Calculated properties

| Crystal | Space group | Case | Method | Remark | Result | experimental value |
|---|---|---|---|---|---|---|
| Ag2TeS3 | Cmc2_1, no. 36 | - | r2SCAN+rVV10 | has imaginary modes; without LO-TO splitting | maximum zone-center phonon frequency (no LO-TO splitting) 347 cm^-1 | - |
| NiV3TiZr | R3m, no. 160 | at the lattice parameters of ZrTiV3Ir | GGA-PBEsol | - | average DOS within approximately ±0.2 eV of the Fermi level 1.089 states/eV per atom | - |
| RbKMgH4 | I4mm | at 15 GPa | GGA-PBEsol | - | lowest Γ-point phonon frequency excluding acoustic modes (imaginary reported as negative) 117.6 cm^-1; mean high-frequency relative permittivity 3.695; long-wavelength index of refraction (isotropic average) 1.922; Δn (ne − no) -0.018 | - |
| C16H10ZnN4O2 | P-1, no. 2 | +2.4% axial strain in the [100] direction | LDA | doubtful | electron effective mass 4.18 mₑ | - |
| ScLa2BaO5 | Immm, no. 71 | - | r²SCAN | - | worst-axis ρ0λ 104 ×10⁻¹⁶ Ω m²; current spin polarisation P 20 % | - |
| Sn4Pd3TiLa2 | P-4m2, no. 115 | - | r²SCAN | - | density of states at the Fermi level 0.42 per eV per atom | - |
| La3Ni2Ir7 | R-3m | - | r²SCAN | - | average interband dielectric loss factor ε″ over the 800–2500 nm band 56 | - |
| TaRb3O4 | Pnma, no. 62 | - | r²SCAN | - | ΔHf -2.42 eV per atom | - |
| IrLa2Si3 | P6/mmm, no. 191 | - | r²SCAN | - | imaginary part of the dielectric constant due to interband transitions at 0.5 eV 43; imaginary part of the dielectric constant due to interband transitions at 0.75 eV 30; imaginary part of the dielectric constant due to interband transitions at 1 eV 20; imaginary part of the dielectric constant due to interband transitions at 1.25 eV 18; imaginary part of the dielectric constant due to interband transitions at 1.5 eV 15; imaginary part of the dielectric constant due to interband transitions at 2 eV 22 | - |
| V2O3F3 | P1 | - | r2SCAN+U | - | computed lowest direct bandgap 1.55 eV | - |
| MgCaSi2O6 | C2/c, no. 15 | - | r²SCAN | - | G 44.3 GPa; Young's modulus (Y) 114 GPa; Poisson ratio 0.28; density 2.88 g cm⁻³; incompressibility K 73.1 GPa; universal anisotropy index (5G_V/GR + KV/KR − 6) 3.6 | shear modulus 72.7 GPa (Brillouin scattering), Young's modulus 170 GPa (diopside, sintered bioceramic), Poisson's ratio 0.26 (diopside), density 3.29 g/cm³ (diopside, typical natural mineral), bulk modulus 104.1 GPa (monoclinic clinopyroxene, single crystal, 300 K, single-crystal XRD in diamond anvil cell) |
| ZnMgY6 | I4/mmm, no. 139 | - | r²SCAN | - | magnetic moment 0.00 μB per atom | - |
| Sn2CuZr6 | P-62m, no. 189 | - | r²SCAN | - | Zr–Cu nearest-neighbor distance 2.67 Å; Zr–Sn nearest-neighbor distance 3.01 Å | - |
| Ca2MnSbO6 | P21/m | at 300 K | r2SCAN+U | - | lattice component of thermal conductivity (κl) 4.9 W/m·K; isotopically pure lattice thermal conductivity 4.9 W/m·K; lattice thermal conductivity of a polycrystal with 100 nm grains 3.5 W/m·K; thermal diffusivity of the lattice 1.8 mm²/s; heat capacity at constant volume (Cv) 2.75 MJ/(m³ K); heat-capacity-weighted phonon–phonon linewidth in per cent of frequency 2.2 | - |
| Fm-3m AgCl (100) on top of Fm-3m CaS (100) | - | - | r2SCAN+rVV10 | - | work of separation (WoS) 1.19 J m-2; shortest interfacial contact distance 2.55 Å; potential step due to the interface dipole 1.02 eV | - |
| L12 AlFe3 | Pm-3m, no. 221 | - | GGA-PBEsol | - | single-crystal elastic constant C12 173.6 GPa; single-crystal elastic constant C44 139.7 GPa; largest atomic spin magnetic moment 2.271 μ_B; ν (Hill average) 0.361 | AlFe3 (D03, Fm-3m): ordered moment 1.46 μB (for Fe, Fe1 site) |
| TaCl5 | C2/m, no. 12 | - | GGA-PBEsol | - | ΔHf -1.40 eV per atom | formation enthalpy -858 kJ/mol (monoclinic) |
| Pt6Pd5Mn | Immm, no. 71 | - | r²SCAN | - | density of states at the Fermi level 1.44 per eV per atom | - |
| SnTeSe4 | C2/m, no. 12 | negative charge carriers (e⁻) | HSE06+SOC | - | peak relaxation-time-normalized power factor at 300 K 9.4 ×10¹⁰ W/(m K² s); peak relaxation-time-normalized power factor at 600 K 28 ×10¹⁰ W/(m K² s); peak relaxation-time-normalized power factor at 900 K 48 ×10¹⁰ W/(m K² s) | - |
| BaSr3Ge2 | Pmc21 | electrons | HSE06+SOC | - | S at carrier concentration 1e+18 cm⁻³ and T = 900 K -256 uV/K; S at carrier concentration 1e+19 cm⁻³ and T = 900 K -279 uV/K; S at carrier concentration 1e+20 cm⁻³ and T = 900 K -139 uV/K; S at carrier concentration 1e+21 cm⁻³ and T = 900 K -90 uV/K | - |
| AgSF | P-1 | - | r²SCAN | - | volume 17.1 Å³ per atom | - |
| CuMn2 | I4/mmm, no. 139 | - | r²SCAN | - | magnetic moment 0.00 μB per atom | - |
| OsKSbO6 | Imma, no. 74 | - | r²SCAN | - | Fermi-level density of states g(EF) in the presence of SOC 0.35 per eV per atom | - |
| Y4As3Se | Pm-3m, no. 221 | spin-orbit: if heavy | r²SCAN | - | ρ(300 K) for 8 nm × 8 nm wire (r2SCAN, SOC-corrected where applicable) 40.1 μΩ-cm | - |
| ZnCuPt2 | P4/mmm, no. 123 | Li atom occupying a Cu lattice site, 1/8 substitution | r2SCAN+D3(BJ)-ATM+SOC | - | substitutional energy -0.89 eV | - |
| F-43m GaP (100)/I-42d ZnGeP2 (100) interface, fit 3 | - | - | r2SCAN+rVV10 with HSE06 band edges | not checked against measurements | valence-band edge of the film above that of the substrate -0.11 eV; conduction-band edge of the film above that of the substrate 0.24 eV | - |
| Zn3HgS4 | P3m1, no. 156 | under biaxial strain of -2% in the (0001) plane | r²SCAN | - | lattice constant a 3.804 Å; unit cell dimension c 13.07 Å; density 5.323 g cm⁻³; average distance from each atom to its closest neighbor 2.341 Å; minimum distance from S to its nearest neighbors 2.305 Å; longest S bond length in the first coordination shell 2.519 Å | - |
| 63.9Al2O3·36.1HfO2 glass | - | - | r2SCAN+rVV10 | a learned potential made the glass | amorphous limit of thermal conductivity (Cahill–Pohl) at 300 K 1.2 W/m·K; glass-limit thermal conductivity from Cahill's formula for T ≫ ΘD 1.5 W/m·K; longitudinal sound velocity vl 6.44 km/s; vT 3.45 km/s | - |
| SrSi2B2O8 | Pnma | - | r²SCAN | - | mh* along b 10 mₑ; m*h,a 19 mₑ | - |
| Ni2Nb | Cmcm, no. 63 | under biaxial strain of +0.8% in the (001) plane | r²SCAN | - | lowest Γ-point phonon frequency excluding acoustic modes (imaginary reported as negative) 76.46 cm^-1 | - |
| LiRbSbCl6 | P312, no. 149 | - | r2SCAN+rVV10 | - | Vzz(Rb) -2.91 ×10²¹ V/m²; rubidium electric field gradient (EFG) asymmetry parameter 0.00; magnitude of CQ(Rb) 9.40 MHz; highest-frequency Rb NQR line 4.70 MHz; Vzz(Li) 0.00 ×10²¹ V/m²; Vzz(Sb) -0.37 ×10²¹ V/m² | - |
| Ti2Sn | P63/mmc | at 300 K | r²SCAN | metallic, and in good metals electrons carry most of the heat; the lattice part leaves out scattering by electrons, so may be too high | lattice thermal conductivity κL in the a direction 8.2 W/m·K; lattice thermal conductivity along the b axis 8.2 W/m·K; κ_lat (c axis) 21 W/m·K | - |